When trimanganese silicide (Mn3Si) (Pm-3n) (at 8 GPa) is calculated with PBEsol+DMFT, the Sommerfeld parameter γ is 30.104 mJ/(mol K²). In the lab, Mn3Si (Fm-3m) shows a Sommerfeld coefficient of 68.8 mJ/(mol K²) (roughly, at low temperatures, from the heat capacity, on a polycrystal).
When IrPt2 (P-3m1) is calculated with r²SCAN, the third-law entropy at 298.15 K is 120.84 J/(mol K).
When strontium peroxide (SrO2) (C2/c) is calculated with PET-OMAD-S (machine-learned potential), the mean linear thermal expansivity at 300 K is 16.71 ×10⁻⁶ K⁻¹, the mode-averaged Grüneisen parameter at T = 300 K is 1.556, the Cp at 300 K is 64.29 J/(mol K) and the third-law entropy at 298.15 K is 76.14 J/(mol K). Measurements on SrO2 (I4/mmm) find a heat capacity of 16.5 cal/(mol K) (298.15 K) and a standard entropy of 13 cal/(mol K) (single crystal, 298 K).
When ordered Sn0.5Ge0.25Si0.25 (I-42d) is calculated with r2SCAN, harmonic, at constant volume, the lattice specific heat at 298 K in the harmonic approximation (r2SCAN) is 23.0 J/(mol K).
We ran r²SCAN on Hf5In3 (P4/mmm) and found that its energy above the convex hull is 0.0 meV per atom, its energy of cohesion is 5.11 eV atom⁻¹, its D(EF) is 0.77 per eV per atom, its γ_band is 14.64 mJ/(mol K²), its mass density is 11.75 g/cm³ and its E_form (SOC) is -0.233 eV atom⁻¹.
When TiNi5 (Cmmm) is calculated with PBEsol+DMFT, the Sommerfeld parameter γ is 18.552 mJ/(mol K²).
When ordered ZnTe0.5Se0.5 (P-4m2) is calculated with r2SCAN+rVV10, the equilibrium volume at 300 K is 25.41 Å3/atom, the theoretical density at a temperature of 300 K is 5.51 g/cm³, the bulk modulus without zero-point or thermal effects is 59 GPa, the bulk modulus B at 0 K is 58 GPa, the bulk modulus B at 300 K is 57 GPa and the Cp(300 K) is 48.0 J/(mol K).
When Ba2CaPt4In3 (P-4m2) is calculated with r²SCAN, the energy above the convex hull is 62 meV per atom, the energy of cohesion is 4.42 eV atom⁻¹, the D(EF) is 0.55 per eV per atom, the γ_band is 13.0 mJ/(mol K²), the mass density is 9.43 g/cm³ and the E_form (SOC) is -0.778 eV atom⁻¹.
When TmPdSn (P-62m) is calculated with r²SCAN, the CV at 50 K is 35.4 J/(mol K), the CV at 100 K is 59.7 J/(mol K), the CV at 200 K is 70.5 J/(mol K), the CV at 298 K is 72.9 J/(mol K), the CV at 600 K is 74.4 J/(mol K) and the CV at 1000 K is 74.7 J/(mol K).
When In2BiAs (P-4m2) is calculated with r2SCAN+rVV10, the energy above the convex hull is 45 meV per atom, the energy of cohesion is 2.88 eV atom⁻¹, the D(EF) is 0.008 per eV per atom, the γ_band is 0.08 mJ/(mol K²), the mass density is 6.51 g/cm³ and the E_form (SOC) is -0.148 eV atom⁻¹.
When HgOsO4 (C2/c) is calculated with r2SCAN+rVV10, the energy above the convex hull is 97 meV per atom, the energy of cohesion is 4.27 eV atom⁻¹, the D(EF) is 0.39 per eV per atom, the γ_band is 5.46 mJ/(mol K²), the mass density is 6.80 g/cm³ and the E_form (SOC) is -0.806 eV atom⁻¹.
When Cu3Au4In (I4/mmm) is calculated with r²SCAN, the energy above the convex hull is 33 meV per atom, the energy of cohesion is 3.55 eV atom⁻¹, the D(EF) is 0.30 per eV per atom, the γ_band is 5.60 mJ/(mol K²), the mass density is 14.43 g/cm³ and the E_form (SOC) is -0.086 eV atom⁻¹.
When titanium monotelluride (TiTe) (I4_1md) (on the lattice of HfTe) is calculated with PBEsol+DMFT, the Sommerfeld parameter γ is 1.146 mJ/(mol K²).
We ran PBEsol+DMFT on the TiVN(11-20) surface (P3m1) (4.3 Å film) and found that its Sommerfeld parameter γ is 7.086 mJ/(mol K²).
We ran r²SCAN on LaPdScS3 (P2_1/m) and found that its energy above the convex hull is 70 meV per atom, its energy of cohesion is 5.41 eV atom⁻¹, its D(EF) is 0.10 per eV per atom, its γ_band is 1.38 mJ/(mol K²) and its mass density is 5.28 g/cm³.
We ran r²SCAN on Ca4AgZn3 (Pmm2) and found that its energy above the convex hull is 7 meV per atom, its energy of cohesion is 2.22 eV atom⁻¹, its D(EF) is 0.69 per eV per atom, its γ_band is 12.96 mJ/(mol K²) and its mass density is 3.65 g/cm³.
When anti-NiAs-type niobium nitride (NbN) (+3.38% shear strain between [0001] and [1-100]) is calculated with PBEsol+DMFT, the Sommerfeld parameter γ is 1.064 mJ/(mol K²). As measured, unstrained NbN (phase not stated) has a Sommerfeld coefficient of 2.6 mJ/(mol K²) (low-temperature specific heat).
We ran r²SCAN on TaV2AuN (P4/mmm) and found that its energy above the convex hull is 20 meV per atom, its energy of cohesion is 5.80 eV atom⁻¹, its D(EF) is 0.53 per eV per atom, its γ_band is 6.20 mJ/(mol K²), its mass density is 11.98 g/cm³ and its E_form (SOC) is -0.722 eV atom⁻¹.
We ran r2SCAN, harmonic, at constant volume on InGaO3 II and found that its lattice specific heat at 298 K in the harmonic approximation (r2SCAN) is 95.5 J/(mol K).
We ran r²SCAN on Y2NiIrSi4 (Amm2) and found that its energy above the convex hull is 23 meV per atom, its energy of cohesion is 5.77 eV atom⁻¹, its D(EF) is 0.38 per eV per atom, its γ_band is 7.12 mJ/(mol K²), its mass density is 6.60 g/cm³ and its E_form (SOC) is -0.926 eV atom⁻¹.
When NbZrTa2N4 (Pmm2) is calculated with PBEsol+DMFT, the Sommerfeld parameter γ is 6.576 mJ/(mol K²).
When SrF2 (P-62m) is calculated with r2SCAN, harmonic, the edge wavenumber ratio ν_high/ν_low for the first gap in the r2SCAN lattice vibration spectrum (1 in the absence of a gap) is 1, the zero-point vibrational energy (ZPVE) from the r2SCAN meta-GGA is 39.5 meV per atom and the DFT (r2SCAN) vibrational entropy at T = 298 K is 84.6 J/(mol K). Measurements on SrF2 (Fm-3m) find a standard entropy of 82.1 J/(mol K) (298 K).
When Co7Ir (P-6m2) is calculated with PBEsol+DMFT, the Sommerfeld parameter γ is 100.48 mJ/(mol K²).
When Ti5Ni4P4 (I4/m) is calculated with r²SCAN, the energy above the convex hull is 3 meV per atom, the energy of cohesion is 5.36 eV atom⁻¹, the D(EF) is 0.74 per eV per atom, the γ_band is 22.8 mJ/(mol K²) and the mass density is 6.01 g/cm³.